Benchmark for CuInTe2 (I-42d)

Thermal expansion at 300 K
- calculated, PET-OMAD-S (machine-learned potential): 7.56 10⁻⁶/K
- calculated, r²SCAN+rVV10: 8.8 10⁻⁶/K
- calculated, fully quasi-harmonic phonons in HSE06 (with r²SCAN's k-mesh correction): 11.3 10⁻⁶/K
- calculated, first-order quasi-harmonic phonons in HSE06 (with r²SCAN's k-mesh correction): 10.5 10⁻⁶/K
- calculated, DFT (r2SCAN): 10.6 10⁻⁶/K
- calculated, DFT (PBEsol): 7.688 10⁻⁶/K
- calculated, r²SCAN, quasi-harmonic to first order: 9.9 10⁻⁶/K
- experiment: 7.1 10⁻⁶/K
- experiment: 9.29 10⁻⁶/K (300 K, quoted from Novikova)
- experiment: 8.6 10⁻⁶/K (300 K, quoted from Petrov and Shtrum)

Poisson's ratio
- calculated, PBE0: 0.299
- calculated, r²SCAN+rVV10: 0.317
- calculated, RPBE: 0.284
- calculated, r²SCAN+D3: 0.314
- calculated, vdW-DF2: 0.299
- calculated, DFT-LDA: 0.323
- calculated, vdW-DF-cx: 0.327
- calculated, PET-MAD-S 1.6 (machine-learned potential): 0.324
- calculated, PET-OMAD-S+D3(BJ) (machine-learned potential): 0.353
- calculated, HSE06+D3: 0.324
- calculated, CHGNet 0.3.0 (machine-learned potential): 0.48
- calculated, DFT (PBEsol): 0.32
- calculated, DFT (r2SCAN): 0.306
- calculated, hybrid DFT (HSE06): 0.298
- experiment: 0.313

Band gap
- calculated, B1WC: 0.89 eV
- calculated, HISS+SOC: 1.04 eV
- calculated, r²SCAN0: 1.84 eV
- calculated, an optimally tuned hybrid with spin-orbit coupling: 0.89 eV
- calculated, DFT (PBE): 0.00 eV
- calculated, DFT (PBEsol): 0.00 eV
- calculated, HSE06 with spin-orbit coupling, on the r²SCAN+rVV10 structure: 0.77 eV
- calculated, DFT (r2SCAN): 0.43 eV
- calculated, r²SCAN with spin-orbit coupling, on the r²SCAN+rVV10 structure: 0.30 eV
- calculated, r²SCAN0, on the r²SCAN+rVV10 structure: 1.85 eV
- calculated, rev-vdW-DF2: 0.00 eV
- calculated, revPBE+D3: 0.21 eV
- calculated, PBE0: 1.35 eV
- calculated, mTASK, on the r²SCAN+rVV10 structure: 1.06 eV
- experiment: 0.95 eV
- experiment: 0.93 eV (polycrystal, 295 K, diffuse reflectance)

Bulk modulus
- calculated, DFT (PBE): 42.8 GPa
- calculated, PBE+D3(BJ): 50.04 GPa
- calculated, HSE06+D3: 55 GPa
- calculated, CHGNet 0.3.0 (machine-learned potential): 41.21 GPa
- calculated, PET-MAD-S 1.6 (machine-learned potential): 46.97 GPa
- calculated, hybrid DFT (HSE06): 46.2 GPa
- calculated, DFT (PBEsol): 50.86 GPa
- calculated, SCAN: 49.1 GPa
- calculated, rVV10: 43.3 GPa
- calculated, PBE0: 47 GPa
- calculated, MS2: 50.7 GPa
- calculated, vdW-DF3-opt2: 46.5 GPa
- calculated, DFT-LDA: 56.1 GPa
- calculated, DFT (r2SCAN): 49 GPa
- experiment: 36 GPa

Formation energy
- calculated, r²SCANh: -0.427 eV/atom
- calculated, DFT-LDA: -0.214 eV/atom
- calculated, SevenNet-0 (machine-learned potential): -0.297 eV/atom
- calculated, PET-OMAD-S (machine-learned potential): -0.213 eV/atom
- calculated, hybrid DFT (HSE06): -0.429 eV/atom
- calculated, DFT (PBE): -0.274 eV/atom
- calculated, r²SCAN+D3(BJ): -0.329 eV/atom
- calculated, DFT (PBEsol): -0.221 eV/atom
- calculated, DFT (r2SCAN): -0.366 eV/atom
- calculated, optPBE-vdW: -0.26 eV/atom
- calculated, mBEEF: -0.357 eV/atom
- calculated, PBE0: -0.446 eV/atom
- calculated, revPBE: -0.295 eV/atom
- calculated, r²SCAN+D3: -0.329 eV/atom
- experiment: -107.1 kJ/mol, or -0.2775 eV/atom (formation enthalpy)

Entropy at 300 K
- calculated, DFT (PBEsol): 173.4 J/(K mol CuInTe2)
- calculated, PET-OMAD-S (machine-learned potential): 175.9 J/(K mol CuInTe2)
- experiment: 180.8 J/(mol K) (standard entropy, 298 K, integrated from measured Cp, low-temperature calorimetry)

Volume
- calculated, CHGNet 0.3.0 (machine-learned potential): 31.17 Å³/atom
- calculated, DFT (PBE): 31.3 Å³/atom
- calculated, PET-MAD-S 1.6 (machine-learned potential): 30.28 Å³/atom
- calculated, PBE0: 30.5 Å³/atom
- calculated, DFT (PBEsol): 29.57 Å³/atom
- calculated, r²SCAN0: 30.1 Å³/atom
- calculated, r²SCAN+rVV10: 29.81 Å³/atom
- calculated, SevenNet-l3i5 (machine-learned potential): 31.23 Å³/atom
- calculated, DFT-LDA: 28.61 Å³/atom
- calculated, DFT (r2SCAN): 30.31 Å³/atom
- calculated, revTPSS: 29.99 Å³/atom
- calculated, HSE06+D3: 28.97 Å³/atom
- calculated, vdW-DF-C09: 30.63 Å³/atom
- calculated, PBEsol+D3: 28.55 Å³/atom
- experiment: 29.33 Å³/atom (diffraction)